Formula, Space group, System, Method, Remark, Result, expt.
AlCd₂LiSe₄, "I-4, tetragonal", "substitutional lead impurity at the aluminum site, 1 in every 5 substituted", r²SCAN, -, lattice constant a 5.933 Å; lattice constant c 11.98 Å; mean distance from the doped site to its 4 nearest neighbours 2.788 Å; change in volume per atom 2.579 %, -
ordered CaMg₀.₅Zn₁.₅Ga₂, "P-4m2, tetragonal", -, r²SCAN, -, colour CIELAB (L*) 81; colour CIELAB (a*) 1; colour CIELAB (b*) 1; colour CIELAB (C*) 2, -
AsO₆VZn, "P-31c, trigonal", holes, r²SCAN+SOC, -, Seebeck coefficient at 300 K (doping 1e+18 per cm³) 749 μV/K; Seebeck coefficient at 300 K (doping 1e+19 per cm³) 550 μV/K; Seebeck coefficient at 300 K (doping 1e+20 per cm³) 352 μV/K; Seebeck coefficient at 300 K (doping 1e+21 per cm³) 155 μV/K, -
BiC₂GaTi₄, "P-6m2, hexagonal", -, r²SCAN, -, colour CIELAB (L*) 76; colour CIELAB (a*) 3; colour CIELAB (b*) 9; colour CIELAB (C*) 9, -
BaYCuSe3, Cmcm, "Ba on Y's site, in the growth that favours it most", r²SCAN+rVV10 with HSE06 band edges, -, formation energy with Fermi level at valence band top (charge 0) 1.85 eV; formation energy with Fermi level at valence band top (charge -1) 1.89 eV, -
F₁₁YbZr₂, "Ibam, orthorhombic", -, r²SCAN, -, field gradient Vzz (Zr) -6.56 ×10²¹ V/m²; field gradient's asymmetry (Zr) 0.58; quadrupole coupling size (Zr) 27.9 MHz; highest NQR line (Zr) 7.92 MHz, -
P2TeO8, C2/m, -, r²SCAN+D3(BJ), doubtful, hole mass (harmonic mean over directions) 1.172 m_e, -
CuPtY₂, "P4/mmm, tetragonal", -, DFT-LDA, -, formation energy -0.73 eV per atom, -
erbium phosphide (ErP), "Fm-3m, cubic", -, GGA-PBEsol, not the ground state, density of states within about 0.2 eV of the Fermi level 3.733 states/eV per atom; mean Fermi velocity 0.657 10⁵ m/s; spin polarisation near the Fermi level -91.57 %; largest spin moment on one atom 2.673 μB, "ordered moment 5.7 μB (powder, for Er, neutron diffraction)"
CaZn2F6, P-31m, electrons, r²SCAN+SOC, -, Seebeck coefficient at 600 K (doping 1e+18 per cm³) -506 μV/K; Seebeck coefficient at 600 K (doping 1e+19 per cm³) -310 μV/K; Seebeck coefficient at 600 K (doping 1e+20 per cm³) -133 μV/K, -
BeGeN₂, "P4₁2₁2, tetragonal", -, r²SCAN, -, magnetic moment 0.00 μB per atom, -
CuFeNiTe₃, "P2₁/m, monoclinic", -, r²SCAN+rVV10, -, largest spin moment within a sphere 3.22 μB, -